hexagonal YN [P6_3/mmc] by DFT-HSE06 => theoretical electronic band gap 1.69 eV; vs measured: YN (Fm-3m): band gap 1.5 eV
Ba2ScHfSe6 [Fm-3m] by r2SCAN+rVV10 => theoretical electronic band gap 0.00 eV
β-UO2(OH)2 by DFT-HSE06 => theoretical electronic band gap 4.73 eV
monoclinic C2H2N6 [P2_1/c] by DFT-HSE06 => theoretical electronic band gap 4.46 eV
BiSb3Te6 [Pm], sheet, 1 layer by PBE0@PBE => theoretical electronic band gap 1.77 eV; vs measured: bulk BiSb3Te6 (alloy, R-3m): band gap 0.17 eV (FTIR absorption edge)
Cd2TaN3 [Cmc21] by DFT-HSE06 => theoretical electronic band gap 2.23 eV
β-cristobalite SiO2 [I-42d], (110)-plane biaxial strain: +4.5%, cell clamped out of plane by DFT-HSE06 => theoretical electronic band gap 7.12 eV; vs measured: unstrained SiO2 (phase not stated): band gap 9.0 eV (300 K)
B4P2AsSb [P-4m2], -3% uniaxial strain along [001] by PBE0 => theoretical electronic band gap 1.93 eV
rhombohedral Sb2Se2Te [R3m] by HSE06+D3(BJ) => theoretical electronic band gap 0.45 eV
hexagonal YAgAs [P6_3/mmc] by DFT (LDA) => theoretical electronic band gap 0.00 eV
trigonal SrTi8S16 [P-3m1] by DFT-HSE06 => theoretical electronic band gap 0.00 eV
monoclinic CuGe2 [C2/m] by DFT-PBEsol => theoretical electronic band gap 0.00 eV
FeReAu2Ga4 [P2/m], 2 + 2 superlattice by DFT-HSE06 => theoretical electronic band gap 0.00 eV
monoclinic Mg2Ni2Ge3 [C2/m] by DFT-r2SCAN => theoretical electronic band gap 0.00 eV
orthorhombic InBr2 [Pnna] by r2SCAN+rVV10 => theoretical electronic band gap 2.26 eV
Zn7BeTeSe7 [P1] by DFT-r2SCAN => theoretical electronic band gap 2.01 eV
monoclinic Hg3PuTe2F6 [C2/m] by DFT-HSE06 => theoretical electronic band gap 2.23 eV
Zr2AgCu [P4mm], on the lattice of Ti2AgCu by DFT-HSE06 => theoretical electronic band gap 0.00 eV
trigonal Rh3Ag2Sb [P-3m1], biaxially strained by +2.4% in the (0001) plane by DFT-HSE06 => theoretical electronic band gap 0.00 eV
triclinic Co2Fe3V(PO4)6 [P1] by DFT-HSE06 => theoretical electronic band gap 2.11 eV
tetragonal Zr2FeAg [P4/mmm] by DFT-r2SCAN => theoretical electronic band gap 0.00 eV
tetragonal ordered ZrSiSe0.75S0.25 [I4mm] by DFT-PBEsol => theoretical electronic band gap 0.00 eV
PbGe4Si [P3m1] by DFT-HSE06 => theoretical electronic band gap 0.00 eV
monoclinic Bi4Sb2S9 [C2/c] by DFT-HSE06 => theoretical electronic band gap 1.92 eV
triclinic C18H16O5S [P-1] by DFT-HSE06 => theoretical electronic band gap 3.28 eV
rhombohedral MgTe6O13 [R-3] by DFT-r2SCAN => theoretical electronic band gap 3.51 eV
normal spinel MgAl2O4 by r2SCAN+D3(BJ)-ATM => theoretical electronic band gap 6.26 eV
tetragonal Ti2Nb2WRu3 [P4/mmm] by HSE12s => theoretical electronic band gap 0.00 eV
Ba3Al2N4 [Pnna] by HSE06 with spin-orbit coupling => theoretical electronic band gap 2.63 eV
rhombohedral Y2NiCoO6 [R-3] by r2SCAN+U => theoretical electronic band gap 0.94 eV
cubic TaCoCuGa [F-43m] by DFT-r2SCAN => theoretical electronic band gap 0.28 eV
CoCrPaO6 [P-1] by DFT-HSE06 => theoretical electronic band gap 2.08 eV